DFT (r2SCAN) gives Y2Ni6Ge3 (space group P-62m) an E above hull of 90 meV per atom, a crystal binding energy relative to isolated atoms of 4.84 eV atom⁻¹, a DOS at the Fermi level of 0.59 per eV per atom, an unenhanced Sommerfeld coefficient γ of 15.3 mJ/(mol K²) and a ρ_calc of 7.48 g/cm^3.

DFT (r2SCAN) gives Zn6Ga5Al (space group C2/m) an E above hull of 77 meV per atom, a crystal binding energy relative to isolated atoms of 2.14 eV atom⁻¹, a DOS at the Fermi level of 0.26 per eV per atom, an unenhanced Sommerfeld coefficient γ of 7.3 mJ/(mol K²) and a ρ_calc of 6.65 g/cm^3.

DFT (r2SCAN) gives Ca4N4Se (space group Pnma, No. 62) an E above hull of 57 meV per atom, a crystal binding energy relative to isolated atoms of 4.40 eV atom⁻¹, a DOS at the Fermi level of 0.37 per eV per atom, an unenhanced Sommerfeld coefficient γ of 7.74 mJ/(mol K²) and a ρ_calc of 3.15 g/cm^3.

DFT (r2SCAN) predicts that Y4Pd15In (space group P4/mmm, No. 123) has an E above hull of 7 meV per atom, a crystal binding energy relative to isolated atoms of 4.82 eV atom⁻¹, a DOS at the Fermi level of 0.46 per eV per atom, an unenhanced Sommerfeld coefficient γ of 21.8 mJ/(mol K²) and a ρ_calc of 10.13 g/cm^3.

PBEsol+DMFT predicts that beta1-Ni3Si has a Sommerfeld parameter γ of 7.132 mJ/(mol K²).

r2SCAN+rVV10, quasi-harmonic to first order, at constant pressure, with the electrons' part, if any gives Ba10Bi4O3 (space group I4/mmm, No. 139) a r2SCAN-calculated heat capacity Cp at room temperature of 428 J/(mol K).

r2SCAN, harmonic, at constant volume predicts that ZnCrN2 (space group Pna21) has a harmonic phonon specific heat C_ph at 298 K using the r2SCAN functional of 74.4 J/(mol K).

PBEsol+DMFT gives infinite-layer CaCuO2 (+0.8% equibiaxial strain in (110)) a Sommerfeld parameter γ of 3.912 mJ/(mol K²).

DFT (r2SCAN) gives CaZrAs (space group P4/nmm, No. 129) an E above hull of 67 meV per atom, a crystal binding energy relative to isolated atoms of 4.62 eV atom⁻¹, a DOS at the Fermi level of 0.24 per eV per atom, an unenhanced Sommerfeld coefficient γ of 1.68 mJ/(mol K²) and a ρ_calc of 4.89 g/cm^3.

r2SCAN+rVV10 gives La4SbTe2S (space group P2/m, No. 10) an E above hull of 38 meV per atom, a crystal binding energy relative to isolated atoms of 5.38 eV atom⁻¹, a DOS at the Fermi level of 0.49 per eV per atom, an unenhanced Sommerfeld coefficient γ of 9.20 mJ/(mol K²), a ρ_calc of 6.28 g/cm^3 and an E_form (SOC) of -1.903 eV atom⁻¹.

r2SCAN+rVV10 predicts that a-(Al2O3)0.389(ZrO2)0.542(TiO2)0.069 (remark: a learned potential made the glass) has a vibrational entropy at room temperature of 1.89 k_B per atom and a vibrational zero-point energy of 80.5 meV per atom.

PBEsol+DMFT predicts that LaRu2Zn2C (space group P4/mmm) has a Sommerfeld parameter γ of 7.404 mJ/(mol K²).

DFT (r2SCAN) predicts that Gd3Sb5O12 (space group I-43m, No. 217) has a C_v(50 K) of 92 J/(mol K), a C_v(100 K) of 204 J/(mol K), a C_v(200 K) of 340 J/(mol K), a C_v(298 K) of 406 J/(mol K), a C_v(600 K) of 470 J/(mol K) and a C_v(1000 K) of 488 J/(mol K).

DFT (r2SCAN) gives AgCu3F6 (space group C2/m, No. 12) a vibrational entropy at 50 K of 38 J/(mol K), a vibrational entropy at 100 K of 107 J/(mol K), a vibrational entropy at 200 K of 225 J/(mol K), a vibrational entropy at 298 K of 310 J/(mol K), a vibrational entropy at 600 K of 475 J/(mol K) and a vibrational entropy at 1000 K of 600 J/(mol K).

DFT (PBEsol) gives Bi2S3 (space group R-3c, No. 167) a minimum optical phonon frequency ω_min at the Γ point (imaginary modes negative) of 44.86 1/cm, a directionally averaged linear coefficient of thermal expansion (CTE) at room temperature of 8.481 ppm/°C, a mode-averaged Grüneisen parameter at room temperature of 0.954, a C_P(T = 300 K) of 119.80 J/(mol K) and a S(298.15 K) of 204.25 J/(mol K). In the lab, Bi2S3 (Pnma) shows a heat capacity of 122.2 J/(mol K) (298.15 K, evaluated compilation) and a standard entropy of 200 J/(mol K) (298 K).

PBEsol+DMFT predicts that V2Co4PtGeSi4 (space group I4mm, No. 107) (external pressure of 10 GPa) has a Sommerfeld parameter γ of 47.51 mJ/(mol K²).

r2SCAN+rVV10 predicts that Ba8RhAg2 (space group C2/m, No. 12) has an E above hull of 43 meV per atom, a crystal binding energy relative to isolated atoms of 2.86 eV atom⁻¹, a DOS at the Fermi level of 0.70 per eV per atom, an unenhanced Sommerfeld coefficient γ of 18.0 mJ/(mol K²) and a ρ_calc of 4.32 g/cm^3.

DFT (r2SCAN) gives Nb3CP (space group Cmcm, No. 63) an E above hull of 13 meV per atom, a crystal binding energy relative to isolated atoms of 6.89 eV atom⁻¹, a DOS at the Fermi level of 0.54 per eV per atom, an unenhanced Sommerfeld coefficient γ of 6.35 mJ/(mol K²) and a ρ_calc of 7.58 g/cm^3.

DFT (r2SCAN) predicts that DyAsSe (space group Pnma) has an E above hull of 0.0 meV per atom, a DOS at the Fermi level of 0.005 per eV per atom, an unenhanced Sommerfeld coefficient γ of 0.033 mJ/(mol K²) and a ρ_calc of 7.88 g/cm^3.

DFT (r2SCAN) gives Y3Ag4Ge2Si2 (space group Immm, No. 71) an E above hull of 23 meV per atom, a crystal binding energy relative to isolated atoms of 4.28 eV atom⁻¹, a DOS at the Fermi level of 0.20 per eV per atom, an unenhanced Sommerfeld coefficient γ of 5.2 mJ/(mol K²) and a ρ_calc of 6.93 g/cm^3.

DFT (r2SCAN) gives MnPt5 (space group Cmmm, No. 65) a vibrational entropy at 50 K of 27.0 J/(mol K), a vibrational entropy at 100 K of 85.8 J/(mol K), a vibrational entropy at 200 K of 173.4 J/(mol K), a vibrational entropy at 298 K of 229.8 J/(mol K), a vibrational entropy at 600 K of 332.4 J/(mol K) and a vibrational entropy at 1000 K of 408.6 J/(mol K).

DFT (r2SCAN) gives pyrochlore In2Ir2O7 a vibrational entropy at 50 K of 19 J/(mol K), a vibrational entropy at 100 K of 67 J/(mol K), a vibrational entropy at 200 K of 162 J/(mol K), a vibrational entropy at 298 K of 239 J/(mol K), a vibrational entropy at 600 K of 405 J/(mol K) and a vibrational entropy at 1000 K of 538 J/(mol K).

DFT (r2SCAN) gives BaSrAlNbO6 (space group F-43m, No. 216) a directionally averaged linear coefficient of thermal expansion (CTE) at room temperature of 8.104 ppm/°C, a mode-averaged Grüneisen parameter at room temperature of 1.667, a C_P(T = 300 K) of 197.1 J/(mol K) and a S(298.15 K) of 195.9 J/(mol K).

PBEsol+DMFT predicts that Fe2Te3 (space group R-3, No. 148) has a Sommerfeld parameter γ of 33.820 mJ/(mol K²).

DFT (r2SCAN) gives LuB12 (space group Fm-3m, No. 225) an E above hull of 0.0 meV per atom, a crystal binding energy relative to isolated atoms of 6.31 eV atom⁻¹, a DOS at the Fermi level of 0.07 per eV per atom, an unenhanced Sommerfeld coefficient γ of 2.2 mJ/(mol K²) and a ρ_calc of 4.91 g/cm^3. Experiment gives it a Sommerfeld coefficient of 4.2 mJ/(mol K²) (specific heat) and a density of 4.868 g/cm³ (UB12 type, powder, X-ray density).

DFT (r2SCAN) gives NaGdGeO4 (space group Pnma, No. 62) a vibrational entropy at 50 K of 11.2 J/(mol K), a vibrational entropy at 100 K of 41.3 J/(mol K), a vibrational entropy at 200 K of 102.9 J/(mol K), a vibrational entropy at 298 K of 152.6 J/(mol K), a vibrational entropy at 600 K of 258.3 J/(mol K) and a vibrational entropy at 1000 K of 343.7 J/(mol K).

DFT (PBEsol) gives Mg2NiCu (space group Fm-3m, No. 225) a minimum optical phonon frequency ω_min at the Γ point (imaginary modes negative) of 114.2 1/cm, a directionally averaged linear coefficient of thermal expansion (CTE) at room temperature of 18.52 ppm/°C, a mode-averaged Grüneisen parameter at room temperature of 1.793, a C_P(T = 300 K) of 95.92 J/(mol K) and a S(298.15 K) of 126.60 J/(mol K).

DFT (r2SCAN) predicts that WNiCuAl (space group F-43m) has a minimum optical phonon frequency ω_min at the Γ point (imaginary modes negative) of 141.3 1/cm, a directionally averaged linear coefficient of thermal expansion (CTE) at room temperature of 10.64 ppm/°C, a mode-averaged Grüneisen parameter at room temperature of 2.198, a C_P(T = 300 K) of 97.76 J/(mol K) and a S(298.15 K) of 143.80 J/(mol K).

DFT (r2SCAN) gives EuYbCu2Sb2 (space group P-3m1, No. 164) an E above hull of 0.0 meV per atom, a crystal binding energy relative to isolated atoms of 3.66 eV atom⁻¹, a DOS at the Fermi level of 0.27 per eV per atom, an unenhanced Sommerfeld coefficient γ of 3.72 mJ/(mol K²), a ρ_calc of 8.20 g/cm^3 and an E_form (SOC) of -0.804 eV atom⁻¹.

r2SCAN+U gives orthorhombic LaCrO3 a vibrational entropy at 50 K of 6.0 J/(mol K), a vibrational entropy at 100 K of 23.5 J/(mol K), a vibrational entropy at 200 K of 64.0 J/(mol K), a vibrational entropy at 298 K of 99.5 J/(mol K), a vibrational entropy at 600 K of 175.5 J/(mol K) and a vibrational entropy at 1000 K of 236.5 J/(mol K).

DFT (r2SCAN) predicts that Ni2In with 3/16 substitution of Ni atoms by Cu (remark: it fails the test of stability) has a relative formation volume ΔV_f/V_elements of -14.18 %, an enthalpy of formation from the elements of -0.0645 eV/atom and an energy relative to competing phases of 0.0838 eV/atom.

DFT (r2SCAN) gives LaCuAgSn2 (space group I-4m2, No. 119) an E above hull of 39 meV per atom, a crystal binding energy relative to isolated atoms of 3.89 eV atom⁻¹, a DOS at the Fermi level of 0.28 per eV per atom, an unenhanced Sommerfeld coefficient γ of 3.30 mJ/(mol K²), a ρ_calc of 7.81 g/cm^3 and an E_form (SOC) of -0.450 eV atom⁻¹.